Calculated properties

Ba2Mn2CuAlP4 (P-4m2) by r²SCAN → calculated least direct gap 0.19 eV
trigonal Al3As2Sb (P3m1) by PBE0 → calculated smallest direct gap 2.104 eV
tetragonal As4CuGaSi2 (P-42c) by r²SCAN → mean electron mass 0.18 m_e
tetragonal NiP2Rb2 (I4/m) by r²SCAN → density 2.71 g/cm³, energy above competing phases 117 meV/atom, cohesive energy 3.03 eV/atom
tetragonal MnO4S (I4_1/amd) by r²SCAN+U → density 3.76 g/cm³; vs expt.: MnO4S (α, Cmcm): density 3.47 g/cm³ (X-ray density, from lattice constants)
Bi2ZrO4Cl2 (P4/mmm) by r²SCAN, of the electrons alone → birefringence 0.423, refractive index 2.175
silicon grown at 1200 °C under a hydrogen partial pressure of 10^0 bar with gallium and tin concentrations of 10^18.7 and 10^20 cm⁻³ respectively by VASP (PBEsol with hybrid band edges) → log10 of the holes per cm³ 18.57
Sc2TiO5 (Cmcm) by HSE06 → calculated band gap 4.9 eV
tetragonal CNNb2W2 (P4mm) by RPBE → volume 13 Å³/atom
rhombohedral AsF6Rb (R-3m) by r²SCAN+rVV10 → calculated band gap 6.4 eV
hexagonal BiMn (P6_3/mmc), +2.4% equibiaxial strain in (0001) by r²SCAN → net moment 1.8 μB/atom; vs expt.: unstrained BiMn (NiAs type, P63/mmc): saturation moment per atom 1.9 μB
K2P4O11 (C2) by r²SCAN → density 2.42 g/cm³, energy above competing phases -11 meV/atom, cohesive energy 5.06 eV/atom
orthorhombic GdGeNaO4 (Pnma) by r²SCAN+rVV10 → density 5.34 g/cm³, energy above competing phases -23 meV/atom, cohesive energy 5.66 eV/atom
tetragonal NiO (P4_2/mmc) by PBE → density 6.18 g/cm³, energy above competing phases -130 meV/atom, cohesive energy 4.78 eV/atom, states at Fermi level 0.45 per eV per atom; vs expt.: NiO (Fm-3m): density 6.67 g/cm³ (slightly nickel-deficient); NiO (cubic, Fm-3m): cohesive energy 4.7237 eV per atom (0 K)
rhombohedral CLuTa (R3m) by r²SCAN+rVV10 → net moment 0.0 μB/atom
rock-salt CaO, P = 12 GPa by LDA → calculated band gap 3.4 eV; vs expt.: CaO (Fm-3m) at ambient pressure: band gap 6.9 eV (direct, optical)
hexagonal BaK4S3 (P6_3/mmc) by HSE06 → calculated least direct gap 3.39 eV
monoclinic Bi2F8Zn (C2/m) by PET-MAD corrected by r²SCAN, by classical dynamics (remark: an upper limit) → log10 of F's tracer diffusion coefficient (or its upper limit) at 800 K in the perfect crystal, in dynamics under a potential corrected by DFT -8.62 cm²/s, log ionic conductivity of F (or its upper limit) at 800 K in the perfect crystal -3.57 log₁₀ of S/cm
Ag3Ni3Sn2 (P-6m2) by MACE-MPA-0 (machine-learned potential) → shear modulus (Hill average) 31.11 GPa, Young's modulus (Hill average) 84.56 GPa, elastic constant C11 132.3 GPa, elastic constant C12 77.32 GPa, elastic constant C13 80.58 GPa, elastic constant C33 162.7 GPa
wurtzite OZn (P6_3mc) by PBEsol → lowest optical phonon at the zone centre (negative if imaginary) 94.81 cm⁻¹, mean lattice thermal conductivity at 300 K 48.02 W/(m K), lattice thermal conductivity across the c axis at 300 K 45.58 W/(m K), lattice thermal conductivity along the c axis at 300 K 52.90 W/(m K), mean lattice thermal conductivity at 300 K with a single isotope of each element 53.32 W/(m K); vs expt.: thermal conductivity 60 W/(m K) (wurtzite, 300 K), thermal conductivity 60 W/(m K) (wurtzite, in the basal plane), thermal conductivity 54 W/(m K) (single crystal, along c, 300 K)
Sn3O4 (Aea2) by r²SCAN with independent particles and HSE06's gap → electronic permittivity by independent particles 5.09, spread of the onset of absorption between polarisations 0.22 eV, limiting solar efficiency of a film 500 nm thick 3.8 %, absorption coefficient at 589 nm 0.00 per μm
NaFePO4 (Pnma) by r²SCAN+U → largest atomic moment 3.41 μB, magnetisation 0.00 T, lead of parallel spins over the best other order -3 meV per magnetic atom
hcp La, P = 4 GPa by PBEsol → density of states within about 0.2 eV of the Fermi level 1.554 states/eV per atom, mean Fermi velocity 3.940 10⁵ m/s, Drude plasma energy (mean over directions) 6.284 eV, Drude plasma energy (in the basal plane) 5.949 eV, Drude plasma energy (along c) 6.904 eV, resistivity times mean free path, ρλ (mean over directions) 6.922 10⁻¹⁶ Ω m²
rhombohedral LiSe2Y (R-3m) by r²SCAN → net moment 0.0 μB/atom
MgO (Fm-3m) by PBEsol → mean electron mass 0.34 m_e
fluorite-type Al2Pt by PBEsol → elastic constant C44 46.29 GPa, Poisson's ratio (Hill average) 0.365, longitudinal speed of sound in a polycrystal 4.919 km/s, transverse speed of sound in a polycrystal 2.267 km/s, elastic Debye temperature 295.3 K
cubic BaH2 (Fm-3m) by LDA → shear modulus (Hill average) 17.73 GPa, Young's modulus (Hill average) 45.15 GPa, elastic constant C11 52.98 GPa, elastic constant C12 23.30 GPa, elastic constant C44 19.97 GPa
orthorhombic GeHLa (Cmcm) by r²SCAN with the coupling to phonons → Sommerfeld coefficient γ in r2SCAN 1.30 mJ/(mol K²)
Ca6Au2N3Cl (P-3m1) by r²SCAN → calculated band gap 1.0 eV
KPdS2 (C2/m) by r²SCAN+rVV10 → net moment 0.0 μB/atom
1T-HfSe2 (P-3m1), +0.8% uniaxial strain along [11-20] by PBE+D3(BJ) → static permittivity 42; vs expt.: unstrained HfSe2 (CdI2 type, P-3m1): static permittivity 38.2 (in the basal plane, 298 K, from oscillator fit to reflectance, infrared reflectance)
triclinic Cl3I (P-1) by r²SCAN+D4 → volume 31 Å³/atom; vs expt.: volume 29.24 Å³/atom (123 K, diffraction)